When Ti4BN3 (Pm-3m) is calculated with PET-OMAD-S (machine-learned potential), the lowest optical phonon at the zone centre (negative if imaginary) is 244.6 cm⁻¹, the mean linear thermal expansion coefficient at 300 K is 7.239 10⁻⁶/K, the mean Grüneisen parameter at 300 K is 1.749, the heat capacity at constant pressure at 300 K is 143.52 J/(mol K) and the entropy at 298.15 K is 110.96 J/(mol K).
When TaRuIrAl (Pmmm) is calculated with GGA-PBEsol, the lowest optical phonon at the zone centre (negative if imaginary) is 87.92 cm⁻¹, the mean linear thermal expansion coefficient at 300 K is 7.724 10⁻⁶/K, the mean Grüneisen parameter at 300 K is 2.270, the heat capacity at constant pressure at 300 K is 95.80 J/(mol K) and the entropy at 298.15 K is 134.96 J/(mol K).
When SnAgSc2 (Fm-3m, #225) is calculated with GGA-PBEsol, the lowest optical phonon at the zone centre (negative if imaginary) is 86.18 cm⁻¹, the mean linear thermal expansion coefficient at 300 K is 13.80 10⁻⁶/K, the mean Grüneisen parameter at 300 K is 1.795, the heat capacity at constant pressure at 300 K is 100.28 J/(mol K) and the entropy at 298.15 K is 163.64 J/(mol K).
When alpha-GaN is calculated with PET-OMAD-S (machine-learned potential), the lowest optical phonon at the zone centre (negative if imaginary) is 132.6 cm⁻¹, the mean linear thermal expansion coefficient at 300 K is 4.415 10⁻⁶/K, the thermal expansion coefficient across the c axis at 300 K is 3.828 10⁻⁶/K, the thermal expansion coefficient along the c axis at 300 K is 5.590 10⁻⁶/K, the mean Grüneisen parameter at 300 K is 0.918 and the heat capacity at constant pressure at 300 K is 35.98 J/(mol K). When GaN (P63mc) is measured, the linear thermal expansion coefficient is 5.6 10⁻⁶/K (2H), the linear thermal expansion coefficient is 5.6 10⁻⁶/K (wurtzite, in the basal plane), the linear thermal expansion coefficient is 3.17 10⁻⁶/K (wurtzite, along c) and the heat capacity is 36 J/(mol K).
When GaAl5As6 (C222) is calculated with r2SCAN meta-GGA, the lowest optical phonon at the zone centre (negative if imaginary) is 88.52 cm⁻¹, the mean linear thermal expansion coefficient at 300 K is 4.645 10⁻⁶/K, the mean Grüneisen parameter at 300 K is 0.658, the heat capacity at constant pressure at 300 K is 266.4 J/(mol K) and the entropy at 298.15 K is 328.0 J/(mol K).
We ran r2SCAN meta-GGA on Ti6InBi (Pm-3) and found that its lowest optical phonon at the zone centre (negative if imaginary) is 79.71 cm⁻¹, its mean linear thermal expansion coefficient at 300 K is 10.19 10⁻⁶/K, its mean Grüneisen parameter at 300 K is 1.582, its heat capacity at constant pressure at 300 K is 199.28 J/(mol K) and its entropy at 298.15 K is 270.16 J/(mol K).
When Lu3MgC (Pm-3m, #221) is calculated with r2SCAN meta-GGA, the lowest optical phonon at the zone centre (negative if imaginary) is 77.71 cm⁻¹, the mean linear thermal expansion coefficient at 300 K is 7.525 10⁻⁶/K, the mean Grüneisen parameter at 300 K is 1.045, the heat capacity at constant pressure at 300 K is 118.65 J/(mol K) and the entropy at 298.15 K is 181.15 J/(mol K).
When NbGe2 (I4/mmm) is calculated with r2SCAN meta-GGA, the lowest optical phonon at the zone centre (negative if imaginary) is 158.5 cm⁻¹, the mean linear thermal expansion coefficient at 300 K is 9.796 10⁻⁶/K, the thermal expansion coefficient across the c axis at 300 K is 9.902 10⁻⁶/K, the thermal expansion coefficient along the c axis at 300 K is 9.582 10⁻⁶/K, the mean Grüneisen parameter at 300 K is 1.842 and the heat capacity at constant pressure at 300 K is 72.33 J/(mol K).
When NiB (Cmcm, #63) is calculated with GGA-PBEsol, the lowest optical phonon at the zone centre (negative if imaginary) is 206.3 cm⁻¹, the mean linear thermal expansion coefficient at 300 K is 8.490 10⁻⁶/K, the mean Grüneisen parameter at 300 K is 1.810, the heat capacity at constant pressure at 300 K is 37.88 J/(mol K) and the entropy at 298.15 K is 34.46 J/(mol K). As measured, NiB (Cmcm) has a heat capacity of 34.63 J/(mol K) (298.15 K) and a standard entropy of 30.13 J/(mol K) (298.15 K).
We ran r2SCAN meta-GGA on SnIrSc (F-43m, #216) and found that its lowest optical phonon at the zone centre (negative if imaginary) is 130.8 cm⁻¹, its mean linear thermal expansion coefficient at 300 K is 8.787 10⁻⁶/K, its mean Grüneisen parameter at 300 K is 1.744, its heat capacity at constant pressure at 300 K is 74.97 J/(mol K) and its entropy at 298.15 K is 116.16 J/(mol K).
When α-CdSO4 (Pmn21) is calculated with GGA-PBEsol, the lowest optical phonon at the zone centre (negative if imaginary) is 62.58 cm⁻¹, the mean linear thermal expansion coefficient at 300 K is 8.853 10⁻⁶/K, the mean Grüneisen parameter at 300 K is 0.635, the heat capacity at constant pressure at 300 K is 102.54 J/(mol K) and the entropy at 298.15 K is 126.54 J/(mol K). Measurements on it find a heat capacity of 99.6 J/(mol K) (orthorhombic) and a standard entropy of 123 J/(mol K) (orthorhombic, 298 K).
When AgAl3 (Pmmm) is calculated with GGA-PBEsol, the lowest optical phonon at the zone centre (negative if imaginary) is 94.81 cm⁻¹, the mean linear thermal expansion coefficient at 300 K is 20.06 10⁻⁶/K, the heat capacity at constant pressure at 300 K is 97.80 J/(mol K) and the entropy at 298.15 K is 131.24 J/(mol K).
We ran PET-OMAD-S (machine-learned potential) on SrIn2P2 (R-3m) and found that its lowest optical phonon at the zone centre (negative if imaginary) is 64.96 cm⁻¹, its mean linear thermal expansion coefficient at 300 K is 10.87 10⁻⁶/K, its thermal expansion coefficient across the c axis at 300 K is 13.37 10⁻⁶/K, its thermal expansion coefficient along the c axis at 300 K is 5.870 10⁻⁶/K, its mean Grüneisen parameter at 300 K is 1.161 and its heat capacity at constant pressure at 300 K is 118.05 J/(mol K).
We ran GGA-PBEsol on BAl3Sb4 (P-4m2, #115) and found that its lowest optical phonon at the zone centre (negative if imaginary) is 44.51 cm⁻¹, its mean linear thermal expansion coefficient at 300 K is 4.555 10⁻⁶/K, its mean Grüneisen parameter at 300 K is 0.595, its heat capacity at constant pressure at 300 K is 178.00 J/(mol K) and its entropy at 298.15 K is 248.00 J/(mol K).
We ran r2SCAN meta-GGA on Sc2AsSe (P4/mmm, #123) and found that its lowest optical phonon at the zone centre (negative if imaginary) is 97.83 cm⁻¹, its mean linear thermal expansion coefficient at 300 K is 11.74 10⁻⁶/K, its thermal expansion coefficient across the c axis at 300 K is 11.90 10⁻⁶/K, its thermal expansion coefficient along the c axis at 300 K is 11.41 10⁻⁶/K, its mean Grüneisen parameter at 300 K is 1.672 and its heat capacity at constant pressure at 300 K is 96.32 J/(mol K).
We ran GGA-PBEsol on Ir2MoTa (Cmmm, #65) and found that its lowest optical phonon at the zone centre (negative if imaginary) is 86.06 cm⁻¹, its mean linear thermal expansion coefficient at 300 K is 6.525 10⁻⁶/K, its mean Grüneisen parameter at 300 K is 2.335, its heat capacity at constant pressure at 300 K is 98.92 J/(mol K) and its entropy at 298.15 K is 143.20 J/(mol K).
We ran GGA-PBEsol on Mg2CaAs2 (P-3m1, #164) and found that its lowest optical phonon at the zone centre (negative if imaginary) is 110.6 cm⁻¹, its mean linear thermal expansion coefficient at 300 K is 13.74 10⁻⁶/K, its thermal expansion coefficient across the c axis at 300 K is 11.73 10⁻⁶/K, its thermal expansion coefficient along the c axis at 300 K is 17.77 10⁻⁶/K, its mean Grüneisen parameter at 300 K is 1.300 and its heat capacity at constant pressure at 300 K is 117.80 J/(mol K).
We ran PET-OMAD-S (machine-learned potential) on CuPtSb2 (P-3m1, #164) and found that its lowest optical phonon at the zone centre (negative if imaginary) is 71.99 cm⁻¹, its mean linear thermal expansion coefficient at 300 K is 13.73 10⁻⁶/K, its thermal expansion coefficient across the c axis at 300 K is 18.31 10⁻⁶/K, its thermal expansion coefficient along the c axis at 300 K is 4.560 10⁻⁶/K, its mean Grüneisen parameter at 300 K is 2.021 and its heat capacity at constant pressure at 300 K is 99.40 J/(mol K).
When AuSrBaP (F-43m, #216) is calculated with GGA-PBEsol, the lowest optical phonon at the zone centre (negative if imaginary) is 68.65 cm⁻¹, the mean linear thermal expansion coefficient at 300 K is 16.99 10⁻⁶/K, the mean Grüneisen parameter at 300 K is 1.620, the heat capacity at constant pressure at 300 K is 99.88 J/(mol K), the entropy at 298.15 K is 188.00 J/(mol K) and the birefringence (extraordinary less ordinary index) is 0.000.
When L12 Ir3Ti (Pm-3m, #221) is calculated with r2SCAN meta-GGA, the lowest optical phonon at the zone centre (negative if imaginary) is 130.0 cm⁻¹, the mean linear thermal expansion coefficient at 300 K is 6.705 10⁻⁶/K, the mean Grüneisen parameter at 300 K is 2.318, the heat capacity at constant pressure at 300 K is 97.52 J/(mol K) and the entropy at 298.15 K is 132.04 J/(mol K).
When CaMg5Sb4 (P-3m1) is calculated with PET-OMAD-S (machine-learned potential), the lowest optical phonon at the zone centre (negative if imaginary) is 46.49 cm⁻¹, the mean linear thermal expansion coefficient at 300 K is 20.76 10⁻⁶/K, the mean Grüneisen parameter at 300 K is 1.777, the heat capacity at constant pressure at 300 K is 244.5 J/(mol K) and the entropy at 298.15 K is 376.4 J/(mol K).
When Ba2P (Fm-3m, #225) is calculated with GGA-PBEsol, the lowest optical phonon at the zone centre (negative if imaginary) is 76.13 cm⁻¹, the mean linear thermal expansion coefficient at 300 K is 12.37 10⁻⁶/K, the mean Grüneisen parameter at 300 K is 1.057, the heat capacity at constant pressure at 300 K is 75.45 J/(mol K) and the entropy at 298.15 K is 143.37 J/(mol K).
When VH (Cccm, #66) is calculated with r2SCAN meta-GGA, the lowest optical phonon at the zone centre (negative if imaginary) is 176.9 cm⁻¹, the mean linear thermal expansion coefficient at 300 K is 5.659 10⁻⁶/K, the mean Grüneisen parameter at 300 K is 1.249, the heat capacity at constant pressure at 300 K is 24.88 J/(mol K) and the entropy at 298.15 K is 26.44 J/(mol K).
When MgTaNi2 (Fm-3m) is calculated with GGA-PBEsol, the lowest optical phonon at the zone centre (negative if imaginary) is 121.7 cm⁻¹, the mean linear thermal expansion coefficient at 300 K is 10.20 10⁻⁶/K, the mean Grüneisen parameter at 300 K is 1.804, the heat capacity at constant pressure at 300 K is 96.56 J/(mol K) and the entropy at 298.15 K is 132.48 J/(mol K).
We ran GGA-PBEsol on WLuN3 (P2_1/m, #11) and found that its lowest optical phonon at the zone centre (negative if imaginary) is 81.77 cm⁻¹, its mean linear thermal expansion coefficient at 300 K is 8.356 10⁻⁶/K, its mean Grüneisen parameter at 300 K is 0.778, its heat capacity at constant pressure at 300 K is 92.35 J/(mol K) and its entropy at 298.15 K is 105.30 J/(mol K).
We ran r2SCAN meta-GGA on AuGaSn (F-43m) and found that its lowest optical phonon at the zone centre (negative if imaginary) is 115.2 cm⁻¹, its mean linear thermal expansion coefficient at 300 K is 16.27 10⁻⁶/K, its mean Grüneisen parameter at 300 K is 2.081, its heat capacity at constant pressure at 300 K is 76.08 J/(mol K) and its entropy at 298.15 K is 139.77 J/(mol K).
When WNb (Cmmm, #65) is calculated with r2SCAN meta-GGA, the lowest optical phonon at the zone centre (negative if imaginary) is 170.9 cm⁻¹, the mean linear thermal expansion coefficient at 300 K is 5.522 10⁻⁶/K, the mean Grüneisen parameter at 300 K is 1.716, the heat capacity at constant pressure at 300 K is 48.22 J/(mol K) and the entropy at 298.15 K is 63.64 J/(mol K).
We ran GGA-PBEsol on InPtMg (F-43m, #216) and found that its lowest optical phonon at the zone centre (negative if imaginary) is 143.0 cm⁻¹, its mean linear thermal expansion coefficient at 300 K is 11.01 10⁻⁶/K, its mean Grüneisen parameter at 300 K is 1.603, its heat capacity at constant pressure at 300 K is 73.38 J/(mol K) and its entropy at 298.15 K is 113.79 J/(mol K).
We ran PET-OMAD-S (machine-learned potential) on In4PAs2Sb (P-4m2, #115) and found that its lowest optical phonon at the zone centre (negative if imaginary) is 39.00 cm⁻¹, its mean linear thermal expansion coefficient at 300 K is 5.073 10⁻⁶/K, its mean Grüneisen parameter at 300 K is 0.588, its heat capacity at constant pressure at 300 K is 189.76 J/(mol K) and its entropy at 298.15 K is 312.32 J/(mol K).
We ran GGA-PBEsol on monoclinic NbAlO4 (C2/m, #12) and found that its lowest optical phonon at the zone centre (negative if imaginary) is 120.6 cm⁻¹, its mean linear thermal expansion coefficient at 300 K is 3.174 10⁻⁶/K, its mean Grüneisen parameter at 300 K is 0.714, its heat capacity at constant pressure at 300 K is 105.84 J/(mol K) and its entropy at 298.15 K is 90.60 J/(mol K). In experiments on it, the heat capacity is 98.88 J/(mol K) (polycrystal, 273 K, DSC).
We ran PET-OMAD-S (machine-learned potential) on Ag2Ti (P6/mmm, #191) and found that its lowest optical phonon at the zone centre (negative if imaginary) is 22.66 cm⁻¹, its mean linear thermal expansion coefficient at 300 K is 9.473 10⁻⁶/K, its thermal expansion coefficient across the c axis at 300 K is 15.80 10⁻⁶/K, its thermal expansion coefficient along the c axis at 300 K is -3.185 10⁻⁶/K, its mean Grüneisen parameter at 300 K is 1.403 and its heat capacity at constant pressure at 300 K is 72.33 J/(mol K).
When TiRu2HfO8 (Cmm2, #35) is calculated with PET-OMAD-S (machine-learned potential), the lowest optical phonon at the zone centre (negative if imaginary) is 96.28 cm⁻¹, the mean linear thermal expansion coefficient at 300 K is 3.967 10⁻⁶/K, the mean Grüneisen parameter at 300 K is 0.967, the heat capacity at constant pressure at 300 K is 231.7 J/(mol K) and the entropy at 298.15 K is 224.4 J/(mol K).